Calculated properties

1. fluorite CdF2 (space group Fm-3m): DFT-PBEsol coefficient of linear expansion at 300 K averaged over the three principal axes 17.48 ppm/K, C_p at 300 K 69.36 J/(mol K), entropy at 298.15 K 82.71 J/(mol K) [measured: linear thermal expansion coefficient = 21.3 10⁻⁶/K (295 K, X-ray diffraction), heat capacity = 66.99 J/(mol K) (fluorite, 295 K), standard entropy = 77.4 J/(mol K) (single crystal, 298 K)]
2. Sr4Cu8P15 (space group C2/c), element: Sr: a learned potential, harmonic, at constant volume, on a structure that the potential relaxed and DFT didn't harmonic phonon heat capacity at 298 K calculated with a machine-learned potential 602 J/(mol K)
3. carobbiite (KF): PET-OMAD-S (machine-learned potential) coefficient of linear expansion at 300 K averaged over the three principal axes 38.09 ppm/K, Grüneisen constant γ at 300 K 1.709, C_p at 300 K 50.16 J/(mol K), entropy at 298.15 K 68.26 J/(mol K) [measured: linear thermal expansion coefficient = 31.7 10⁻⁶/K (NaCl structure, 300 K, dilatometer), Grüneisen parameter = 1.45 (298.15 K, thermodynamic), heat capacity = 49 J/(mol K) (300 K), standard entropy = 66.57 J/(mol K) (298 K)]
4. LiVO2 (space group I41/amd): harmonic phonons (r²SCAN+U, with PBE+U's Born charges) upper limit over lower limit of the lowest-frequency gap in the r2SCAN+U phonon spectrum (set to 1 without a gap) 1, phonon zero-point energy E_ZP from r2SCAN with a Hubbard U correction 72.4 meV atom⁻¹, vibrational contribution to the entropy at T = 298 K from r2SCAN with a Hubbard U correction 60.4 J/(mol K), vibrational heat capacity C_v at 298 K from r2SCAN+U harmonic phonons 74.0 J/(mol K)
5. ScTiN2 (space group R-3m): PBEsol, harmonic, at constant volume isochoric heat capacity at T = 298 K from harmonic lattice dynamics (DFT-PBEsol) 73.2 J/(mol K)
6. Na3Li3Cr2F12 (space group Ia-3d): a learned potential, quasi-harmonic to first order, at constant pressure, on a structure that the potential relaxed and DFT didn't MLIP-predicted specific heat at constant pressure at 300 K 420 J/(mol K)
7. La3BS6 (space group Cmc2_1): a learned potential, harmonic, at constant volume, on a structure that the potential relaxed and DFT didn't harmonic phonon heat capacity at 298 K calculated with a machine-learned potential 219 J/(mol K)
8. 3C-GaP: DFT-PBEsol coefficient of linear expansion at 300 K averaged over the three principal axes 4.889 ppm/K, Grüneisen constant γ at 300 K 0.693, C_p at 300 K 43.74 J/(mol K), entropy at 298.15 K 52.56 J/(mol K) [measured: linear thermal expansion coefficient = 5.3 10⁻⁶/K (zincblende, single crystal, 300 K, n-type, 1-8e16 cm-3), Grüneisen parameter = 0.76 (high-temperature value, thermal expansion), heat capacity = 43.87 J/(mol K) (298 K), standard entropy = 52.33 J/(mol K) (298 K)]